Q: What does r²SCAN give for La5Ir2Zn5 (space group C2/m)?
A: The maximum ρλ over the transport axes is 23.5 ×10⁻¹⁶ Ω m².

Task: estimate the HSE result for the complex formed by substitutional N on the C site and N in an interstitial position in 4H-silicon carbide (space group P63mc).
Answer: net spin magnetic moment m_s at defect charge +2 0 μB, net spin magnetic moment m_s at defect charge +1 1 μB and net spin magnetic moment m_s at defect charge 0 0 μB

Q: What does r²SCAN give for LiTlZrF6 (space group P312)?
A: The lowest optical-branch frequency at the BZ center (negative for an imaginary mode) is 49.18 cm-1.

Q: What does r2SCAN+rVV10 give for orthorhombic Ge2ON2(110) on rhombohedral AgScO2(0001)?
A: The interface separation energy is 1.31 J/m^2, the minimum distance across the interface d_min is 1.79 Å and the dipole-induced potential shift at the interface is 1.77 eV.

Task: estimate the r²SCAN result for Ru2TaSn (space group I4/mmm).
Answer: Ru 4d contribution to N(E_F) in states per eV per Ru atom 0.36, Ta 5d contribution to N(E_F) in states per eV per Ta atom 0.51, Sn 5s contribution to N(E_F) in states per eV per Sn atom 0.018 and Sn 5p contribution to N(E_F) in states per eV per Sn atom 0.14

Task: estimate the r2SCAN+rVV10 shifted to the HSE06 gap result for BaSrZnSe3 (space group Pnma).
Answer: long-wavelength refractive index 2.36, high-frequency relative permittivity 5.57, index of refraction at 589 nm 2.51, static electronic birefringence 0.037, birefringence at a wavelength of 589 nm 0.044 and threshold energy for direct absorption of 1 per micrometer 2.76 eV

Q: What does HSE give for YHgTc2O8 (space group P-3m1)?
A: The calculated energy band gap is 0.0 eV.

Task: estimate the r2SCAN+rVV10 with HSE06 band edges result for Cu vacancy in C11H10Cu2I2N2S (space group P-1) (site 2i at 0.43 0.41 0.08, in equilibrium with the phases into which the crystal would decompose).
Answer: formation energy in the 0 charge state with the Fermi level at the valence band maximum 1.60 eV and formation energy in the -1 charge state with the Fermi level at the valence band maximum 1.92 eV

Task: estimate the r²SCAN result for BiRh3O6 (space group Cmmm).
Answer: vibrational free energy at 50 K 68 meV/atom, vibrational free energy at 100 K 67 meV/atom, vibrational free energy at 200 K 58 meV/atom, vibrational free energy at 298 K 42 meV/atom, vibrational free energy at 600 K -41 meV/atom and vibrational free energy at 1000 K -208 meV/atom

Experimentally, MgSiP2 (I-42d) has a volume of 20.65 Å³/atom (diffraction).
Q: What does r2SCAN+rVV10 give for chalcopyrite magnesium silicon phosphide (space group I-42d)?
A: The cell volume per atom is 21 Å³/atom.

Task: estimate the r2SCAN+rVV10 result for the (130) facet of BaSrMgSbP (space group Cmc21) (outermost layer Sr, subsurface Mg, from the bulk band edges).
Answer: VBM depth below vacuum 3.1 eV

Q: What does GGA-PBEsol give for α-copper indium diselenide (under biaxial strain of +2.4% in the (110) plane)?
A: The strain energy E_s is 8.859 meV/atom and the ⟨σ_∥⟩ (tension positive) is 2.441 GPa.

Measurements on Nb2O5 (C2/c) find a highest zone-centre phonon of 935 cm⁻¹ (B, 298 K).
Q: What does GGA-PBEsol give for ζ-niobium(V) oxide (remark: without LO-TO splitting)?
A: The ω_max(Γ) is 922 cm-1.

Task: estimate the HSE result for Ba2YCoO5 (space group P21/c).
Answer: calculated energy band gap 3.3 eV

Task: estimate the r2SCAN+SOC result for holes in MgAl2S4 (magnesium thioaluminate) (space group R-3m).
Answer: maximum power factor per unit relaxation time (PF/τ) at room temperature 10 ×10¹⁰ W/(m K² s), maximum power factor per unit relaxation time (PF/τ) at 600 K 22 ×10¹⁰ W/(m K² s) and maximum power factor per unit relaxation time (PF/τ) at 900 K 36 ×10¹⁰ W/(m K² s)

Q: What does r²SCAN give for the (11-20) facet of Lu2RuAl3 (space group P63/mmc)?
A: The surface energy γ is 1.6 J/m^2.